compound & space group & method & shear modulus [GPa] & Young's modulus [GPa] & Poisson ratio & density [g/cm³] & hydrostatic bulk modulus [GPa] & universal anisotropy index & experiment \\
\hline
Ga9Ir2 & P2_1/c & r²SCAN & 63.5 & 159 & 0.25 & 9.30 & 105 & 0.59 & - \\
ZrS2 & R-3m & r²SCAN+rVV10 & 21.4 & 53.7 & 0.26 & 3.72 & 28.2 & 9.3 & ZrS2 (C6 (CdI2 type), P-3m1): density = 3.87 g/cm³ (298 K); ZrS2 (P-3m1): bulk modulus = 32.7 GPa (powder, synchrotron XRD without pressure medium) \\